DFT results

Mg2GaCr3S8 [R-3m] by hybrid DFT (HSE06) => calculated smallest direct gap 2.38 eV
RhF2 [P21/c] by hybrid DFT (HSE06) => calculated smallest direct gap 2.65 eV
Rb4K2BiAs [P-6m2] by hybrid DFT (HSE06) => calculated smallest direct gap 0.52 eV, calculated band gap including spin-orbit coupling 0.11 eV, calculated SOC-corrected minimum direct gap 0.11 eV
Ba2Ni2O5 [R-3m] by hybrid DFT (HSE06) => calculated smallest direct gap 3.13 eV, crystallographic density Dx 5.44 g cm⁻³, E_compound − E_competing phases 106 meV/atom
Ga3N2O2F11 [C2/m] by hybrid DFT (HSE06) => calculated smallest direct gap 5.29 eV
Ba3Ta2S8 [R-3m] by hybrid DFT (HSE06) => calculated smallest direct gap 3.33 eV, calculated band gap including spin-orbit coupling 3.10 eV, calculated SOC-corrected minimum direct gap 3.31 eV
YScF6 [Fm-3m] by hybrid DFT (HSE06) => calculated smallest direct gap 9.37 eV, calculated band gap including spin-orbit coupling 9.35 eV
Tl2PmTbSe4 [P2/m] by hybrid DFT (HSE06) (remark: 4f levels left out) => calculated smallest direct gap 1.75 eV, calculated band gap including spin-orbit coupling 1.58 eV, calculated SOC-corrected minimum direct gap 1.71 eV
wolframite-type NiMoO4 [P2/c] by GW (G0W0@r2SCAN) => calculated smallest direct gap 2.79 eV, calculated band gap including spin-orbit coupling 2.70 eV, QP weight at the VBM 0.67, quasiparticle residue at the bottom of the conduction band 0.72 [observed: band gap = 1.7 eV (polycrystal, 295 K, optical reflectance edge)]
LiSH·H2O [C2/m] by r2SCAN+rVV10 => calculated smallest direct gap 4.74 eV
Li5GaS4 [P21/m] by hybrid DFT (HSE06) => calculated smallest direct gap 4.18 eV, calculated band gap including spin-orbit coupling 3.95 eV
KCuBr3 [P21/c] by hybrid DFT (HSE06) => calculated smallest direct gap 2.16 eV
KW2SbO8 [P1] by r2SCAN+rVV10 => calculated smallest direct gap 3.04 eV
SrCaAuP [F-43m] by hybrid DFT (HSE06) => calculated smallest direct gap 0.99 eV, calculated band gap including spin-orbit coupling 0.71 eV, calculated SOC-corrected minimum direct gap 0.71 eV
skippenite (Bi2TeSe2) [R-3m] by HSE06+D3 => calculated smallest direct gap 1.04 eV, crystallographic density Dx 8.07 g cm⁻³, E_compound − E_competing phases 39 meV/atom [observed: density = 7.94 g/cm³ (skippenite, calculated from X-ray cell); Bi2TeSe2 (alloy, R-3m): band gap = 0.25 eV (ARPES at 10-80 K)]
Cs3KCl4 [Cmmm] by hybrid DFT (HSE06) => calculated smallest direct gap 6.20 eV, calculated band gap including spin-orbit coupling 6.06 eV